[r²SCAN] Sc2AlH2(0001) surface in P-3m1, #164: workfunction = 2.9 eV
[r²SCAN+U] Zn3Mn2Ta4O16 in P1: electron density-of-states effective mass = 6.7 m_0, 300 K effective density of conduction-band states NC = 4.4e+20 cm⁻³, energy separation to the next conduction band of the same spin = 1.89 eV, separation between the spin-up and spin-down conduction band minima = 0.15 eV, hole effective mass mh* = 13 m_0, valence-band density-of-states effective mass = 7.4 m_0
[r²SCAN] Mg5Cu6Al in Immm, #71: plasma frequency = 7.28 eV, r.m.s. Fermi speed = 11.0 ×10⁵ m/s, ρ·λ = 10.5 ×10⁻¹⁶ Ω m², minimum unscreened plasma frequency = 6.92 eV, Drude plasma energy (maximum over directions) = 7.55 eV, resistivity × MFP along the best axis = 9.68 ×10⁻¹⁶ Ω m²
[r²SCAN] Sr2MgPd4Ge3 in P-4m2: elastic shear modulus = 26.5 GPa, Young's modulus of elasticity = 72.2 GPa, ν = 0.36, volumetric mass density = 6.97 g/cm^3, inverse volume compressibility = 86.4 GPa, elastic anisotropy index Aᵁ = 0.69
[r²SCAN] AgAu in I41/amd, #141: unscreened intraband plasma energy = 8.26 eV, minimum Drude plasma frequency over polarization directions = 7.94 eV, LSPR quality factor −ε′/ε″ (λ = 633 nm) = 5.9, solar absorptance at zero transmittance = 16 %, T_lum (film thickness 10 nm) = 62 %, spectral width of the hyperbolic regime = 0.00 eV [observed: Au0.5Ag0.5 (alloy, Fm-3m): plasma energy = 9.02 eV (film, Drude term of a Drude plus two-critical-point model)]
[PET-OMat-S (machine-learned potential)] CrMn2AuN in P4/mmm, #123: ΔHf = -0.3 eV/atom
[WC] L12 PtNi3 in Pm-3m, +1% biaxial strain in the (110) plane: net spin moment = 0.6 μ_B/atom [observed: unstrained PtNi3 (Cu3Au type (L1_2), ordered, Pm-3m): saturation moment per atom = 0.38 μB (annealed, ordered; extrapolated to 0 K)]
[r²SCAN+rVV10] C12H16NiS8 in P1, #1: volume per atom = 12 Å³/atom [observed: volume = 12.28 Å³/atom (293 K, diffraction)]
[r²SCAN+rVV10] C12H32Cl2MgN4O6 in P-1: band gap pressure coefficient = -27.8 meV/GPa, theoretical slope of Eg versus the natural logarithm of volume = 0.37 eV, theoretical dE_g^dir/d ln V = 0.18 eV, inverse volume compressibility = 13.5 GPa
[r²SCAN+rVV10] FrHo5S8 in C2/m, #12 (remark: 4f levels left out): theoretical smallest direct band-gap energy Eg,dir = 2.61 eV, theoretical Eg (with SOC) = 2.41 eV, theoretical SOC-corrected minimum direct gap = 2.57 eV
[BLYP] Pd2Au in Immm, #71: volume per atom = 17 Å³/atom
[r²SCAN+U] Ba3MnNb2O9 in P-3m1, #164, at T = 300 K: intragrain lattice thermal conductivity along a for a grain size of 100 nm = 3.1 W/m-K, single-grain lattice thermal conductivity κl (b axis, 100 nm grain) = 3.1 W/m-K, κL along c in a single 100 nm grain = 2.5 W/m-K